Simulation summary

Ag3AlZn2 (Cmmm, No. 65)
functional: HSE03
density of states within about 0.2 eV of the Fermi level: 0.173 states/eV per atom

Bi4O4Se3 (Amm2, No. 38), electrons in the conduction band
functional: r²SCAN+SOC
remark: The undoped crystal's own electrons and holes change the coefficient by 10 μV/K or more up to 10¹⁹ per cm³ at 600 K and up to 10²⁰ at 900 K, and the second set's often at heavier doping and lower temperature too. Those values, of which some even have their sign reversed, hang on the gap, and on giving electrons and holes the same relaxation time. r2SCAN usually makes a gap too narrow. HSE06 gives these bands a gap of 0.71 eV
highest power factor over relaxation time (300 K): 5.1 ×10¹⁰ W/(m K² s)
highest power factor over relaxation time (600 K): 14 ×10¹⁰ W/(m K² s)
highest power factor over relaxation time (900 K): 25 ×10¹⁰ W/(m K² s)

Lu2Mn2O7 (Fd-3m, No. 227)
functional: r²SCAN+U
remark: without LO-TO splitting
top optical phonon: 728 cm-1
lab value: highest zone-centre phonon 598 cm⁻¹ (powder, Raman)

Ge2Ni9Sc (P4/mmm, No. 123)
functional: r2SCAN
shear modulus: 84.2 GPa
Young's modulus: 221 GPa
Poisson ratio: 0.31
density: 8.67 g/cm³
hydrostatic bulk modulus: 194 GPa
universal anisotropy index: 0.64